Calculated properties

* monoclinic MnFe6 [C2/m], under uniaxial strain of +3% in the [010] direction, other dimensions fixed: PBEsol+DMFT (remark: not the ground state) γ 59.150 mJ/(mol K²)
* monoclinic Ba2YMg2Bi4 [C2/m]: r²SCAN+rVV10 formation energy relative to the convex hull 14 meV atom⁻¹, cohesive energy of the solid 3.44 eV/atom, DOS at the Fermi level 0.12 per eV per atom, bare electronic specific heat coefficient γ 2.52 mJ/(mol K²), density 6.86 g/cm^3, formation enthalpy with spin-orbit coupling -0.911 eV/atom
* orthorhombic Ba5In9 [Cmcm]: r²SCAN formation energy relative to the convex hull 0.0 meV atom⁻¹, cohesive energy of the solid 2.92 eV/atom, DOS at the Fermi level 0.27 per eV per atom, bare electronic specific heat coefficient γ 8.8 mJ/(mol K²), density 6.03 g/cm^3
* tetragonal Ca2MgPd2 [P4/mbm]: r²SCAN formation energy relative to the convex hull 65 meV atom⁻¹, cohesive energy of the solid 3.41 eV/atom, DOS at the Fermi level 0.40 per eV per atom, bare electronic specific heat coefficient γ 4.75 mJ/(mol K²), density 4.63 g/cm^3
* C5H6AgClN2O4 [P-1]: r²SCAN+rVV10 phonon entropy S_ph(50 K) 55 J/(mol K), phonon entropy S_ph(100 K) 116 J/(mol K), phonon entropy S_ph(200 K) 207 J/(mol K), phonon entropy S_ph(298 K) 279 J/(mol K), phonon entropy S_ph(600 K) 466 J/(mol K), phonon entropy S_ph(1000 K) 648 J/(mol K)
* Mg8Cu2In [C2/m]: r²SCAN formation energy relative to the convex hull 73 meV atom⁻¹, cohesive energy of the solid 2.19 eV/atom, DOS at the Fermi level 0.38 per eV per atom, bare electronic specific heat coefficient γ 9.9 mJ/(mol K²), density 3.17 g/cm^3
* LiNbO3-type magnesium metasilicate (MgSiO3): PET-OMAD-S (machine-learned potential) lowest zone-center optical phonon frequency (negative if imaginary) 263.0 cm⁻¹, linear CTE α_avg (300 K) 6.428 10⁻⁶/K, average Grüneisen parameter at 300 K 1.369, C_p at 300 K 82.45 J/(mol K), entropy S at T = 298.15 K 56.45 J/(mol K); vs observed: MgSiO3 (Pbca): Grüneisen parameter 1.05 (single crystal, 295 K); MgSiO3 (enstatite, Pbca): standard entropy 16.2 cal/(mol K) (298 K); MgSiO3 (orthorhombic enstatite, Pbca): heat capacity 82.1 J/(mol K) (300 K); MgSiO3 (phase not stated): linear thermal expansion coefficient 12 10⁻⁶/K
* BaRu2GeP [I4mm]: PBEsol+DMFT γ 5.500 mJ/(mol K²)
* rhombohedral AuAg [R-3m]: GGA-PBEsol lowest zone-center optical phonon frequency (negative if imaginary) 74.17 cm⁻¹, linear CTE α_avg (300 K) 15.22 10⁻⁶/K, linear thermal expansion coefficient perpendicular to the c axis at 300 K 15.24 10⁻⁶/K, linear thermal expansion coefficient parallel to the c axis at 300 K 15.18 10⁻⁶/K, average Grüneisen parameter at 300 K 2.782, C_p at 300 K 50.96 J/(mol K); vs observed: Au0.5Ag0.5 (alloy, Fm-3m): linear thermal expansion coefficient 16.4 10⁻⁶/K (273 to 373 K, weighing in water at several temperatures)
* trigonal YAg8In3 [P3m1]: r²SCAN formation energy relative to the convex hull 81 meV atom⁻¹, cohesive energy of the solid 2.95 eV/atom, DOS at the Fermi level 0.22 per eV per atom, bare electronic specific heat coefficient γ 6.4 mJ/(mol K²), density 8.96 g/cm^3
* tetragonal MgPdPtZn [I-4m2]: r²SCAN formation energy relative to the convex hull 19 meV atom⁻¹, cohesive energy of the solid 3.98 eV/atom, DOS at the Fermi level 0.20 per eV per atom, bare electronic specific heat coefficient γ 1.88 mJ/(mol K²), density 11.06 g/cm^3, formation enthalpy with spin-orbit coupling -0.713 eV/atom
* cubic Cu3In [Pm-3m]: GGA-PBEsol lowest zone-center optical phonon frequency (negative if imaginary) 110.9 cm⁻¹, linear CTE α_avg (300 K) 18.45 10⁻⁶/K, average Grüneisen parameter at 300 K 2.476, C_p at 300 K 100.72 J/(mol K), entropy S at T = 298.15 K 151.80 J/(mol K)
* tetragonal ordered BeGe0.5Si0.5N2 [I-4]: r²SCAN, harmonic high-to-low edge ratio of the lowest-lying vibrational band gap at the r2SCAN level (1 if no gap opens) 1.13, ZPVE (r²SCAN) 109.6 meV atom⁻¹, S_vib(298 K, r2SCAN) 34.4 J/(mol K)
* L12 Ni3Ge: r²SCAN formation energy relative to the convex hull 0.0 meV atom⁻¹, cohesive energy of the solid 4.70 eV/atom, DOS at the Fermi level 0.53 per eV per atom, bare electronic specific heat coefficient γ 5.00 mJ/(mol K²), density 9.37 g/cm^3
* MoSi2-type TaNi2: r²SCAN formation energy relative to the convex hull 4 meV atom⁻¹, cohesive energy of the solid 6.07 eV/atom, DOS at the Fermi level 0.39 per eV per atom, bare electronic specific heat coefficient γ 2.76 mJ/(mol K²), density 12.8 g/cm^3, formation enthalpy with spin-orbit coupling -0.325 eV/atom
* MnP-type FeP [Pnma]: r²SCAN formation energy relative to the convex hull 0.0 meV atom⁻¹, cohesive energy of the solid 4.47 eV/atom, DOS at the Fermi level 0.10 per eV per atom, bare electronic specific heat coefficient γ 0.48 mJ/(mol K²), density 6.36 g/cm^3; vs observed: density 6.07 g/cm³ (orthorhombic)
* Zr2NiIr3 [R-3m]: PBEsol+DMFT γ 15.642 mJ/(mol K²)
* hexagonal RbGd3F10 [P63mc]: r²SCAN phonon entropy S_ph(50 K) 38 J/(mol K), phonon entropy S_ph(100 K) 119 J/(mol K), phonon entropy S_ph(200 K) 274 J/(mol K), phonon entropy S_ph(298 K) 391 J/(mol K), phonon entropy S_ph(600 K) 620 J/(mol K), phonon entropy S_ph(1000 K) 795 J/(mol K)
* VCo3Pt12 [P4/mmm]: r²SCAN formation energy relative to the convex hull 4 meV atom⁻¹, cohesive energy of the solid 5.67 eV/atom, DOS at the Fermi level 0.91 per eV per atom, bare electronic specific heat coefficient γ 34.2 mJ/(mol K²), density 18.31 g/cm^3, formation enthalpy with spin-orbit coupling -0.220 eV/atom
* orthorhombic HfPd3In2 [Cmmm]: r²SCAN formation energy relative to the convex hull 32 meV atom⁻¹, cohesive energy of the solid 4.57 eV/atom, DOS at the Fermi level 0.30 per eV per atom, bare electronic specific heat coefficient γ 4.26 mJ/(mol K²), density 11.32 g/cm^3, formation enthalpy with spin-orbit coupling -0.660 eV/atom
* CsCl-type LaTl: r²SCAN phonon entropy S_ph(50 K) 31.0 J/(mol K), phonon entropy S_ph(100 K) 59.8 J/(mol K), phonon entropy S_ph(200 K) 92.6 J/(mol K), phonon entropy S_ph(298 K) 112.2 J/(mol K), phonon entropy S_ph(600 K) 147.0 J/(mol K), phonon entropy S_ph(1000 K) 172.4 J/(mol K)
* rhombohedral Sc8As3Te4S [R-3m]: r²SCAN formation energy relative to the convex hull 45 meV atom⁻¹, cohesive energy of the solid 4.86 eV/atom, DOS at the Fermi level 0.44 per eV per atom, bare electronic specific heat coefficient γ 16.5 mJ/(mol K²), density 5.19 g/cm^3, formation enthalpy with spin-orbit coupling -1.550 eV/atom
* tetragonal MgNiF4 [I41md]: r²SCAN+U phonon entropy S_ph(50 K) 4.8 J/(mol K), phonon entropy S_ph(100 K) 24.6 J/(mol K), phonon entropy S_ph(200 K) 76.2 J/(mol K), phonon entropy S_ph(298 K) 120.6 J/(mol K), phonon entropy S_ph(600 K) 214.8 J/(mol K), phonon entropy S_ph(1000 K) 288.6 J/(mol K)
* tetragonal Ag2Au9Ge [P4/mmm]: r²SCAN formation energy relative to the convex hull 60 meV atom⁻¹, cohesive energy of the solid 3.35 eV/atom, DOS at the Fermi level 0.34 per eV per atom, bare electronic specific heat coefficient γ 9.7 mJ/(mol K²), density 16.24 g/cm^3, formation enthalpy with spin-orbit coupling 0.023 eV/atom
* tetragonal Sr2MgOsO6 [I4/m]: r²SCAN formation energy relative to the convex hull 0.0 meV atom⁻¹, cohesive energy of the solid 5.52 eV/atom, DOS at the Fermi level 0.34 per eV per atom, bare electronic specific heat coefficient γ 8.1 mJ/(mol K²), density 6.61 g/cm^3, formation enthalpy with spin-orbit coupling -2.476 eV/atom
* BiInS2 [R-3m]: r²SCAN+rVV10 phonon entropy S_ph(50 K) 33.2 J/(mol K), phonon entropy S_ph(100 K) 77.6 J/(mol K), phonon entropy S_ph(200 K) 138.0 J/(mol K), phonon entropy S_ph(298 K) 176.0 J/(mol K), phonon entropy S_ph(600 K) 244.4 J/(mol K), phonon entropy S_ph(1000 K) 295.2 J/(mol K)
* cubic LuRu3B [Pm-3m]: PBEsol+DMFT γ 21.320 mJ/(mol K²)
* monoclinic La2IrGa [P21/m]: r²SCAN formation energy relative to the convex hull 38 meV atom⁻¹, cohesive energy of the solid 5.20 eV/atom, DOS at the Fermi level 0.80 per eV per atom, bare electronic specific heat coefficient γ 7.56 mJ/(mol K²), density 8.52 g/cm^3, formation enthalpy with spin-orbit coupling -0.730 eV/atom
* Mg3Ni2Si [Fd-3m]: r²SCAN formation energy relative to the convex hull 0.0 meV atom⁻¹, cohesive energy of the solid 3.55 eV/atom, DOS at the Fermi level 0.42 per eV per atom, bare electronic specific heat coefficient γ 6.00 mJ/(mol K²), density 4.09 g/cm^3
* tetragonal La5As4O [I4]: r²SCAN+rVV10 formation energy relative to the convex hull 85 meV atom⁻¹, cohesive energy of the solid 5.63 eV/atom, DOS at the Fermi level 0.24 per eV per atom, bare electronic specific heat coefficient γ 5.7 mJ/(mol K²), density 6.13 g/cm^3
* tetragonal CoSn2 (cobalt distannide) [I4/mcm]: r²SCAN formation energy relative to the convex hull 112 meV atom⁻¹, cohesive energy of the solid 3.64 eV/atom, DOS at the Fermi level 0.29 per eV per atom, bare electronic specific heat coefficient γ 2.07 mJ/(mol K²), density 9.04 g/cm^3, formation enthalpy with spin-orbit coupling 0.116 eV/atom
* triclinic Co2Pd3Ni [P1]: PBEsol+DMFT γ 184.68 mJ/(mol K²)